First-principles data

[AM05] tetragonal ordered Sr0.8Ca0.2S (I4/mmm): formation energy per atom = -2.1 eV atom⁻¹
[RPA@r2SCAN] trigonal ScKSe2 (P-3m1): formation energy per atom = -1.8 eV atom⁻¹
[r2SCAN+U] monoclinic V2ZnTeO8 (P2_1/c): formation energy per atom = -1.9 eV atom⁻¹
[r2SCAN] monoclinic AlBO3 (Cc): formation energy per atom = -2.8 eV atom⁻¹
[r2SCAN+rVV10] Pb5Te4S (R-3m): formation energy per atom = -0.5 eV atom⁻¹
[r2SCAN] tetragonal SnGe4C (I-4m2): formation energy per atom = 0.5 eV atom⁻¹
[r2SCAN] monoclinic ZnCdMg2Se4 (Cm): formation energy per atom = -1.1 eV atom⁻¹
[r2SCAN+rVV10] orthorhombic Sn3Ti2 (Cmce): formation energy per atom = -0.4 eV atom⁻¹
[r2SCAN] orthorhombic Ga4NiYb (Cmcm): formation energy per atom = -0.5 eV atom⁻¹
[r2SCAN+rVV10] triclinic Bi2PN (P1): formation energy per atom = -0.1 eV atom⁻¹
[PET-OMAD-S (machine-learned potential)] tetragonal Sn2NbTiAs2 (P4mm): formation energy per atom = -0.2 eV atom⁻¹
[r2SCAN] HfCoNiSi3 (R3m): formation energy per atom = -0.5 eV atom⁻¹
[rVV10] hexagonal Fe12BaO19 (P6_3/mmc): formation energy per atom = -1.6 eV atom⁻¹
[r2SCAN] tetragonal Al4Pt4Pd5 (I4/m): formation energy per atom = -0.8 eV atom⁻¹
[r2SCAN] tetragonal SnZn2As2Se (I-4m2): formation energy per atom = -0.4 eV atom⁻¹
[r2SCAN] triclinic In8ZrRuB10O30 (P1): formation energy per atom = -2.3 eV atom⁻¹
[HSE06] cubic TiScSrBaO6 (F-43m): formation energy per atom = -3.0 eV atom⁻¹
[r2SCAN-L] hexagonal TaN (P6_3/mmc) (remark: doubtful: it includes the strain energy of another functional's geometry): formation energy per atom = -1.2 eV atom⁻¹ [measured: TaN (phase not stated): formation enthalpy = -252.4 kJ/mol (298 K)]
[B3LYP] sulvanite NbCu3Se4: formation energy per atom = -0.7 eV atom⁻¹
[r2SCAN] cubic Co6Nb2B (Fm-3m): formation energy per atom = -0.1 eV atom⁻¹
[r2SCAN] tetragonal PbHgCuAgSe4 (I-4): formation energy per atom = -0.2 eV atom⁻¹
[revPBE] monoclinic GaTlSe2 (C2/c) (remark: it relaxed far from the starting structure): formation energy per atom = -0.6 eV atom⁻¹
[r2SCAN] orthorhombic Ni9TiGe2 (Cmmm): formation energy per atom = -0.3 eV atom⁻¹
[B3LYP] D019 YAl3 (P63/mmc): formation energy per atom = -0.5 eV atom⁻¹ [measured: formation enthalpy = -185.6 kJ/mol, or -0.4809 eV/atom (Calvet calorimetry)]
[r2SCAN+rVV10] triclinic CdAg5Cl12 (P-1): formation energy per atom = -0.7 eV atom⁻¹
[HSE06] YPd5Te (P4/mmm) (remark: doubtful: it includes the strain energy of another functional's geometry): formation energy per atom = -0.8 eV atom⁻¹
[r2SCAN+SOC] rhombohedral PtAg2F6 (R-3): formation energy per atom = -1.5 eV atom⁻¹
[HSEsol] cubic SnPtHf (F-43m): formation energy per atom = -1.2 eV atom⁻¹
[MS-PBEl] cubic VCa6SO7 (F-43m) (remark: doubtful: it includes the strain energy of another functional's geometry): formation energy per atom = -2.5 eV atom⁻¹
[r2SCAN+rVV10] Ba2ZnBi2 (Ibam): formation energy per atom = -0.9 eV atom⁻¹
[MACE-MPA-0 (machine-learned potential)] Ba3O2S (P-3m1): formation energy per atom = -2.4 eV atom⁻¹
[r2SCAN+U] VOF2 (P1): formation energy per atom = -2.9 eV atom⁻¹